Compound & Symmetry & measured & Method & Result \\
\hline
triclinic MgCuP$_2$O$_7$ & #2 & - & r2SCAN+U & largest spin moment within a sphere 0.75 μB \\
monoclinic PuInCs$_2$Br$_6$ & #14 & - & r2SCAN+U & largest spin moment within a sphere 4.81 μB; best other order less best altermagnet -1.5 meV per magnetic atom \\
rhombohedral Co$_2$FeHf$_4$ & #166 & - & r2SCAN & largest spin moment within a sphere 1.01 μB \\
monoclinic MoGa$_2$NiO$_6$ & #15 & - & r2SCAN+U & largest spin moment within a sphere 1.70 μB \\
BaFe2IrO6(O2) & C2/m & - & r2SCAN+U & largest spin moment within a sphere 3.73 μB \\
trigonal WVAlO$_6$ & #163 & - & r2SCAN+U & largest spin moment within a sphere 1.59 μB; mean spin splitting in the top 1 eV of filled states 0.007 eV; mean spin splitting in the bottom 1 eV of empty states 0.024 eV; best other order less best altermagnet 0.1 meV per magnetic atom \\
trigonal TcNa$_2$F$_6$ & #164 & - & r2SCAN & largest spin moment within a sphere 1.71 μB \\
trigonal ferric arsenate (FeAsO$_4$) & #152 & FeAsO4 (P21/c): ordered moment 4.01 μB (for Fe, 4.2 K, time-of-flight neutron powder diffraction) & r2SCAN+U & largest spin moment within a sphere 3.84 μB \\